DFT results

crystal, symmetry, system, theory, remark, result, observed
cubic BaTiO3, Pm-3m, -, vdW-DF-cx, -, isotropic shear modulus 118 GPa; isotropic Young's modulus 289 GPa; isotropic Poisson's ratio 0.230; elastic constant C11 318 GPa; elastic constant C12 109 GPa; elastic constant C13 109 GPa, "Young's modulus 120 GPa (cubic, ceramic, above Tc), C11 214 GPa (cubic), C12 140 GPa (cubic); BaTiO3 (P4mm): shear modulus 38 GPa (ceramic, 298 K, about 99% dense, ultrasonic), Poisson's ratio 0.31 (ceramic, density 5.5 g/cm3)"
La2Mn2O3Te2, "I4/mmm, #139", (100)-plane biaxial strain: -2.4%, Hartree-Fock, -, volume 22 Å³/atom, -
La2MgPtO6, "P2_1/c, #14", -, r²SCAN, -, elastic constant (C46) -5.9 GPa, -
YZnAsO, "P4/nmm, #129", "(1 0 1) surface, terminated by As over ZnO, from the bulk band edges", r²SCAN, -, surface ionization energy 4.9 eV, -
full-Heusler Co2MnGa, -, (111)-plane biaxial strain: -2%, HSE06, doubtful; without LO-TO splitting, top optical phonon 274 cm-1, "Co2MnGa (Fm-3m): highest zone-centre phonon 260 cm⁻¹ (film, room-temperature infrared reflectance and transmittance)"
a-Al0.8Y0.2O1.5/GaN interface, -, -, r2SCAN with hybrid band edges, a learned potential made the glass; this method failed a lab check: barrier for electrons, electron barrier 2.20 eV, -
CsNiCuH6, "P312, #149", -, HSE06, -, computed least direct gap 2.08 eV; computed band gap with spin-orbit coupling 1.48 eV, -
gallium phosphide (GaP), "P4_2/mnm, #136", -, r²SCAN, -, computed widest gap near the Fermi level 1.433 eV; computed gap between filled and empty levels 1.433 eV, GaP (F-43m): band gap 2.2 eV (surface-barrier photoresponse)
KNaZrSe3, "C2/c, #15", -, r2SCAN+rVV10, -, energy above hull 59 meV/atom; cohesive energy 4.20 eV/atom; density 3.70 g/cm³, -
GaAlN2, "P3m1, #156", -, r²SCAN, -, field gradient Vzz (Ga) 1.04 ×10²¹ V/m²; field gradient's asymmetry (Ga) 0.00; quadrupole coupling size (Ga) 4.29 MHz; highest NQR line (Ga) 2.15 MHz; field gradient Vzz (Al) 0.29 ×10²¹ V/m²; field gradient's asymmetry (Al) 0.00, -
SiC(100) [F-43m] deposited on orthorhombic CaB2O4(101), -, -, r2SCAN+rVV10, -, work of separation 1.65 J/m²; shortest distance across 1.63 Å; interface dipole 2.08 eV, -
CoPd4Ni8, "C2/m, #12", -, PBEsol+DMFT, -, computed band gap 0.0 eV, -
PtP2O6F2, "P-3, #147", holes, r2SCAN with spin–orbit coupling, "The holes are so heavy that they may hop rather than move in bands, which the calculation assumes", Seebeck coefficient at 300 K (doping 1e+18 per cm³) 848 μV/K; Seebeck coefficient at 300 K (doping 1e+19 per cm³) 649 μV/K; Seebeck coefficient at 300 K (doping 1e+20 per cm³) 451 μV/K; Seebeck coefficient at 300 K (doping 1e+21 per cm³) 252 μV/K, -
Mg14NiCoO16, "P4/mmm, #123", -, r²SCAN, -, Curie Weiss temperature -195 K; fastest magnon speed 28 km/s, -
MgAg3, "I4/mmm, #139", -, HSE06, -, density of states within about 0.2 eV of the Fermi level 0.261 states/eV per atom; mean Fermi velocity 14.48 10⁵ m/s, -
TaNb4Fe, "C2/m, #12", -, HSE12s, doubtful, volume 17 Å³/atom, -